DFT results

Ba₂Mg₃In₅ in P-4m2
functional: r²SCAN
average Bader volume of Ba: 30.9 Å³
average Bader volume of Mg: 18.5 Å³
average Bader volume of In: 36.8 Å³

CH3F2NOS in P-1, at 0.5 GPa
functional: rVV10
lowest zone-centre optic mode frequency (negative when imaginary): 39.61 cm^-1

HfZrAu in I4mm, (101) face, terminated by Au over Hf and, on the other side, terminated by Zr over Hf
functional: r²SCAN
mean E_surf: 2.05 J/m2
mean tensile surface stress τ (in-plane average): 1.8 N/m

PtGa₅ in I4/mcm
functional: r²SCAN
Pt 5d partial density of states at the Fermi level per eV per Pt atom: 0.061
Ga 4s partial density of states at the Fermi level per eV per Ga atom: 0.037
Ga 4p partial density of states at the Fermi level per eV per Ga atom: 0.10

Sr₃Ag₄Au₄ in Immm
functional: r²SCAN
average Bader volume of Sr: 19.5 Å³
average Bader volume of Ag: 23.7 Å³
average Bader volume of Au: 29.2 Å³

Cs₂CO₃ in P2₁/c
functional: optB88-vdW
unit cell dimension a: 6.151 angstrom
cell length b: 10.355 angstrom
length of lattice vector c: 7.880 angstrom
lattice parameter β: 97.77 degrees

SrCaCuTe₃ in Cmcm
functional: r2SCAN+rVV10
average net Bader charge per Sr atom: 1.49 e
average net Bader charge per Ca atom: 1.44 e
average net Bader charge per Cu atom: 0.17 e
average net Bader charge per Te atom: -1.03 e

scheelite-type RbTcO₄
functional: GGA-PBEsol
density: 3.703 g/cm³
mean nearest-neighbour (NN) spacing: 1.912 angstrom
unit cell dimension a: 5.821 angstrom
length of lattice vector c: 13.09 angstrom
avg. NN distance at the Rb site (8 neighbors): 2.941 angstrom
experiment: a = 5.758, c = 13.54 Å (diffraction)

Ba₃In₂P₄ in C2/c, mobile holes (h⁺)
functional: HSE06+SOC
maximum power factor divided by relaxation time at room temperature: 3.6 ×10¹⁰ W/(m K² s)
maximum power factor divided by relaxation time at 600 K: 10 ×10¹⁰ W/(m K² s)
maximum power factor divided by relaxation time at 900 K: 19 ×10¹⁰ W/(m K² s)

dehydroxylated pyrophyllite (Al2Si4O11) in P-1
functional: r2SCAN+rVV10
calculated minimum direct energy gap: 4.84 eV

MnSc₂SnO₆ in R3
functional: r2SCAN+SOC
magneto-crystalline anisotropy energy density K_MCA: 0.020 MJ/m³
magnetocrystalline energy: 0.015 meV per magnetic atom

ScMgZnSn in Pmmm
functional: r²SCAN
44 component of the elastic stiffness tensor in Voigt notation: 54.2 GPa
55 component of the elastic stiffness tensor in Voigt notation: 54.9 GPa
66 component of the elastic stiffness tensor in Voigt notation: 59.4 GPa

C₅H₇I₂N₅ in Pnma
functional: r2SCAN+D3(BJ)+SOC
formation energy: -0.21 eV atom⁻¹

P4₂/mnm GeO₂ (100)/I4/mmm SrO₂ (001) interface
functional: r2SCAN+rVV10 with HSE06 band edges
valence band lineup (film measured from the substrate): -2.87 eV
conduction band lineup (film measured from the substrate): -3.82 eV

KTlVCl₄ in I4mm
functional: r2SCAN+U+rVV10
total magnetic moment per atom: 0.00 μ_B/atom

Ba4Sn2Bi5 in P2/m, (100) surface
functional: r2SCAN+rVV10
work function: 3.90 eV

Fm-3m K₂Pt (111)/R-3c Al₂O₃ (01-12) interface
functional: r2SCAN+rVV10 with HSE06 band edges
valence band lineup (film measured from the substrate): 2.53 eV
conduction band lineup (film measured from the substrate): -3.84 eV

SrTeO₄ in Pbcn
functional: r2SCAN shifted to the HSE06 gap
refractive index n_a at 589 nm: 1.77
index of refraction for b-polarized light (589 nm): 1.82
real part of the refractive index for E ∥ c at 589 nm: 1.80

K2NaH2F in Cm, -2.4% biaxial strain in the (001) plane
functional: GGA-PBEsol
remark: without LO-TO splitting
top zone-centre optical mode: 902 cm^-1

SbPS4 in P-1
functional: HSE
calculated band gap: 2.75 eV

MgCoZn₁₂ in C2/m
functional: r²SCAN
CIELAB lightness: 86
a* coordinate in CIELAB color space: 1
yellowness (b*): -3
C*_ab: 3

CsU₂O₆ in Imma
functional: r2SCAN+U
average electron effective mass: 32.00 m_e

SrHfO₃ in Cmcm, mobile holes (h⁺)
functional: r2SCAN+SOC
absolute Seebeck coefficient S(T = 600 K) at doping level N = 1e+18 cm⁻³: 822 uV/K
absolute Seebeck coefficient S(T = 600 K) at doping level N = 1e+19 cm⁻³: 624 uV/K
absolute Seebeck coefficient S(T = 600 K) at doping level N = 1e+20 cm⁻³: 427 uV/K
absolute Seebeck coefficient S(T = 600 K) at doping level N = 1e+21 cm⁻³: 238 uV/K

SrMgVF₆ in P-31c
functional: r2SCAN+U
band gap pressure coefficient: 29.2 meV/GPa
calculated derivative of the band gap with respect to ln V: -2.09 eV
calculated derivative of the smallest direct gap with respect to ln V: -2.09 eV
logarithmic volume derivative of the magnetic moment: 0.01
K: 71.4 GPa